First-principles data

We ran DFT-PBEsol on β-Si3N4 (P63/m) (remark: without LO-TO splitting) and found that its highest Γ-point phonon frequency is 1041 cm^-1. As measured, it has a highest zone-centre phonon of 1047 cm⁻¹ (Raman).
We ran DFT (r2SCAN) on tetragonal Ti4Ni4In2BiSb (I-4) (-0.5% (001) biaxial strain) (remark: without LO-TO splitting) and found that its highest Γ-point phonon frequency is 266 cm^-1.
We ran r2SCAN+rVV10 on orthorhombic CH3KN2O (Pbca) (remark: without LO-TO splitting) and found that its highest Γ-point phonon frequency is 3479 cm^-1.
When orthorhombic Sr2MnTiO5 (Ima2) is calculated with r2SCAN+U (remark: without LO-TO splitting), the highest Γ-point phonon frequency is 777 cm^-1.
We ran DFT (r2SCAN) on tetragonal BaNi2As2 (remark: without LO-TO splitting) and found that its highest Γ-point phonon frequency is 244 cm^-1. Experiment gives BaNi2As2 (I4/mmm) a highest zone-centre phonon of 235.2 cm⁻¹ (tetragonal ThCr2Si2-type, single crystal, 300 K, polarised Raman scattering).
We ran rVV10 on orthorhombic CH3PbNO (Pnma) (remark: without LO-TO splitting) and found that its highest Γ-point phonon frequency is 2156 cm^-1.
We ran MACE-MPA-0+D3(BJ) (machine-learned potential) on orthorhombic InGa3P3As (Amm2) (remark: without LO-TO splitting) and found that its highest Γ-point phonon frequency is 362 cm^-1.
We ran HSEsol on tetragonal HfZrInAl (P4mm) (remark: without LO-TO splitting) and found that its highest Γ-point phonon frequency is 306 cm^-1.
When monoclinic SrLaAlS4 (P2_1/m) is calculated with DFT (r2SCAN) (remark: has imaginary modes; without LO-TO splitting), the highest Γ-point phonon frequency is 492 cm^-1.
We ran DFT (r2SCAN) on monoclinic Hg3In3As2PSe3 (Cm) ((010) biaxial strain, ε∥ = +4.5%, ε⊥ = 0) (remark: without LO-TO splitting) and found that its highest Γ-point phonon frequency is 282 cm^-1.
When monoclinic Cu2NiSiO4 (P2/m) (-1.6% axial strain in the [001] direction) is calculated with DFT-PBEsol (remark: without LO-TO splitting), the highest Γ-point phonon frequency is 787 cm^-1.
We ran DFT (r2SCAN) on rhombohedral LaAlB2O6 (R-3) (remark: without LO-TO splitting) and found that its highest Γ-point phonon frequency is 1265 cm^-1.
We ran SevenNet-0 (machine-learned potential) on tetragonal TiTa2Sb (P4_2/mmc) (remark: without LO-TO splitting) and found that its highest Γ-point phonon frequency is 229 cm^-1.
We ran DFT-PBEsol on AlB2 (P6/mmm) (-1% uniaxial strain along [0001]) (remark: without LO-TO splitting) and found that its highest Γ-point phonon frequency is 989 cm^-1. In experiments on unstrained AlB2 (hexagonal AlB2-type, P6/mmm), the highest zone-centre phonon is 980 cm⁻¹ (Raman scattering).
When monoclinic K2Co(CO3)2·4H2O (P2_1/c) is calculated with r2SCAN+U+rVV10 (remark: without LO-TO splitting), the highest Γ-point phonon frequency is 3385 cm^-1.
We ran MACE-MPA-0 (machine-learned potential) on Ni2W2Si3Ge (P4mm) (remark: without LO-TO splitting) and found that its highest Γ-point phonon frequency is 296 cm^-1.